Computed values

delta′-NbN, under 10 GPa pressure by PBEsol -> elastic stiffness c13 216.7 GPa, elastic stiffness c33 719.9 GPa, elastic stiffness c44 238.9 GPa, Poisson's ratio (Voigt–Reuss–Hill average) 0.253, polycrystalline P-wave velocity 8.868 km s⁻¹, v$_t$ (polycrystal) 5.098 km s⁻¹; vs observed: NbN (hexagonal epsilon-NbN, P63/mmc) at ambient pressure: Poisson's ratio 0.272 (ceramic, 300 K, ultrasonic interferometry), longitudinal speed of sound 8.77 km/s (ceramic, 300 K, ultrasonic interferometry), transverse speed of sound 4.91 km/s (ceramic, 300 K, ultrasonic interferometry)
AgSiAs in R3m by PBEsol -> elastic stiffness c13 27.42 GPa, elastic stiffness c33 246.7 GPa, elastic stiffness c44 6.69 GPa, Poisson's ratio (Voigt–Reuss–Hill average) 0.325
yttrium manganese germanide YMnGe in P4/nmm by PBEsol -> elastic stiffness c13 65.68 GPa, elastic stiffness c33 132.0 GPa, elastic stiffness c44 61.57 GPa, largest local magnetic moment (spin contribution) 2.150 μB, Poisson's ratio (Voigt–Reuss–Hill average) 0.253, polycrystalline P-wave velocity 5.181 km s⁻¹
silver magnesium aluminum oxide AgMg$_2$AlO$_4$ in I-42m by PBEsol -> elastic stiffness c13 108.8 GPa, elastic stiffness c33 134.6 GPa, elastic stiffness c44 57.61 GPa, Poisson's ratio (Voigt–Reuss–Hill average) 0.354, polycrystalline P-wave velocity 6.474 km s⁻¹, v$_t$ (polycrystal) 3.074 km s⁻¹